Compound; Space group; System; Functional; Remark; Result; observed
orthorhombic Li₂GeSe₃; Cmc2₁; -; r²SCAN; -; low-frequency dielectric constant 7.7; -
hcp yttrium; P6₃/mmc; under biaxial strain of +1.5% in the (0001) plane, other dimensions fixed; GGA-PBEsol; -; "lowest zone-center optical phonon frequency (negative if imaginary) 91.59 1/cm; ab-plane electron-phonon resistivity at 300 K 67.50 μΩ-cm; e-ph resistivity at 300 K (I ∥ c) 28.91 μΩ-cm; e-ph coupling constant 0.594; electron MFP at 300 K 2.424 nm"; "unstrained Y (P63/mmc): resistivity = 35.5 μΩ cm (along c, 295 K, handbook value); unstrained Y (hexagonal, P63/mmc): resistivity = 72 μΩ cm (in the basal plane); unstrained Y (α, P63/mmc): electron–phonon coupling constant = 0.3"
Ba2CeO4; Cmce; -; r²SCAN; -; cell volume per atom 19.0 Å3/atom; -
hexagonal RuScP; P6̄2m; -; r²SCAN; -; cell volume per atom 14.9 Å3/atom; -
rhombohedral Sn₂AuP; R3̄m; -; r²SCAN+rVV10; -; cell volume per atom 21.8 Å3/atom; -
B11 AgZr; P4/nmm; -; GGA-PBE; -; formation enthalpy -0.14 eV/atom; -
NaPF6; Fm-3m; +4.5% biaxial strain in the (001) plane; r²SCAN; doubtful; elastic strain energy 8.520 meV per atom; -
tetragonal Mn₅MgAs₄; P4̄m2; -; r²SCAN; -; "theoretical density 4.69 g/cm^3; cohesive energy Ec 3.42 eV/atom"; -
hexagonal tungsten carbide; P6̄m2; 2.5 GPa; GGA-PBEsol; -; "lattice constant a 2.892 Å; unit-cell edge length c 2.823 Å; theoretical density 15.91 g/cm^3; mean distance to the closest neighbouring atom 2.186 Å; minimum distance from W to its nearest neighbors 2.186 Å; longest center-to-vertex distance in the W coordination polyhedron 2.186 Å"; "WC (P-6m2) at ambient pressure: density = 15.8 g/cm³ (297 K, approximate); WC (hP2, P-6m2) at ambient pressure: a = 2.91 Å"
orthorhombic sodium aurate (NaAuO₂); Cmcm; -; r²SCAN+rVV10; -; "theoretical density 7.38 g/cm^3; cohesive energy Ec 3.52 eV/atom"; -
hexagonal TiNbN₂; P6̄m2; -; DFT-LDA; -; calculated band-gap energy 0.00 eV; -
monoclinic bismuth manganite (BiMnO₃); P2₁/c; -; r²SCAN+U; -; "largest local moment 3.43 μB; Js 0.76 T; energy of the lowest non-ferromagnetic order relative to the ferromagnetic state 28 meV per magnetic atom"; "BiMnO3 (monoclinic distorted perovskite, C2/c): saturation moment per atom = 0.72 μB (ceramic, 5 K, magnetometry); BiMnO3 (monoclinic perovskite, C2): ordered moment = 3.2 μB (for Mn, 20 K, neutron powder diffraction)"
rhombohedral RuCrCN; R3m; -; SevenNet-0 (machine-learned potential); doubtful: it relaxed to a cell whose proportions differ from the given one's by over 8%; cell volume per atom 10.3 Å3/atom; -
triclinic LiSb₅S₈; P1̄; -; r²SCAN+rVV10; -; cell volume per atom 24.2 Å3/atom; -
Si–CH₂–Si(O) dimer capped with H₂N– (left) and –H (right) at a strain of +1.5%; -; -; GGA-PBE; -; ΔE(strain + steric) 0.99 eV per dimer; -
ZnO; F-43m; at 6 GPa; r²SCAN; -; calculated band-gap energy 1.17 eV; ZnO (zinc blende, F-43m) at ambient pressure: band gap = 3.27 eV
rhombohedral AlInSb₂; R3m; -0.75% equibiaxial strain in (0001); GGA-PBEsol; -; "hole effective mass (harmonic mean over directions) 0.079 m_e; elastic strain energy 1.148 meV per atom; ⟨σ∥⟩ (tension positive) -0.772 GPa"; -
zinc-blende boron phosphide; F4̄3m; 20 GPa; r²SCAN; -; hole effective mass (harmonic mean over directions) 0.260 m_e; -
orthorhombic Au₃CsO₄; Cmmm; without spin polarization; r²SCAN; -; formation enthalpy -0.43 eV/atom; -
SrMnNiAs2; P4/nmm; -; r²SCAN; -; "largest local moment 3.86 μB; Js 0.00 T; magnitude of the spin polarization at the Fermi level 0.0 %; energy of the lowest non-ferromagnetic order relative to the ferromagnetic state -429 meV per magnetic atom"; -
1T-titanium disulfide; -; neutral interstitial Ti (Tiᵢ), (0001)-oriented, in-plane biaxial strain of +1.5%, supercell size 27 atoms; DFT-LDA; -; density of states within about 0.4 eV of the Fermi energy 0.428 states/eV per atom; -
hexagonal Nb₂TiCN₂; P6̄m2; -; GGA-PBEsol; -; "lowest zone-center optical phonon frequency (negative if imaginary) 140.9 1/cm; ab-plane electron-phonon resistivity at 300 K 29.84 μΩ-cm; e-ph resistivity at 300 K (I ∥ c) 43.39 μΩ-cm; e-ph coupling constant 0.621; electron MFP at 300 K 3.292 nm"; -
trigonal thorium titanate (ThTi₂O₆); P3̄1m; -; r²SCAN+rVV10; -; "theoretical density 6.28 g/cm^3; energy relative to the most stable decomposition products 19 meV per atom; cohesive energy Ec 7.35 eV/atom"; ThTi2O6 (C2/m): density = 6.13 g/cm³ (synthetic, calcined hydroxides, X-ray diffraction)
hexagonal Al₂Ni₃U; P6/mmm; without spin polarization; r²SCAN; -; cell volume per atom 14.4 Å3/atom; -
orthorhombic TiCsF₄; Imma; -; r²SCAN; -; formation enthalpy -3.47 eV/atom; -
CoCuO₂ delafossite; -; -; PET-OMAD, Reuss's bound at 300 K (on a structure that the potential relaxed and DFT didn't); -; MLFF Reuss bound on the bulk modulus at T = 300 K 183 GPa; -
monoclinic As₄OS₄; C2/c; -; r²SCAN+rVV10; -; cell volume per atom 24.5 Å3/atom; -
GdLiCs₂Cl₆ elpasolite; -; -; r²SCAN+rVV10; -; centre of gravity of the occupied Cs p-orbital PDOS -5.75 eV; -
rock-salt cesium chloride; -; -; revTPSS; -; bulk elastic modulus 12 GPa; CsCl (cubic, Pm-3m): bulk modulus = 18 GPa (polycrystal, 293 K)
zinc-blende silicon carbide; -; +1.5% equibiaxial strain in (110); PET-OMat-S (machine-learned potential); -; "elastic strain energy 7.728 meV per atom; ⟨σ∥⟩ (tension positive) 7.639 GPa"; -
cubic zinc sulphide; -; -3% equibiaxial strain in (001); GGA-PBEsol; without LO-TO splitting; ω_max(Γ) 300 1/cm; unstrained ZnS (F-43m): highest zone-centre phonon = 278 cm⁻¹ (at 16 K, by Raman scattering)
fluorite-type Ga₂Au; -; -1.5% equibiaxial strain in (001); LDA (VWN); -; "density of states within about 0.2 eV of the Fermi energy 0.309 states/eV per atom; avg. Fermi velocity vF 11.06 10⁵ m/s"; -